The atomic electron affinity of vanadium (V) is 51 kJ/mol.

Tables give the atomic electron affinity of chromium (Cr) as 65 kJ/mol.

What is the atomic electron affinity of manganese (Mn)? It is zero or negative, since the atom doesn't bind an extra electron.

The measured atomic electron affinity of iron (Fe) is 15 kJ/mol.

For cobalt (Co), the atomic electron affinity is 64 kJ/mol.

What is the atomic electron affinity of nickel (Ni)? It is 112 kJ/mol.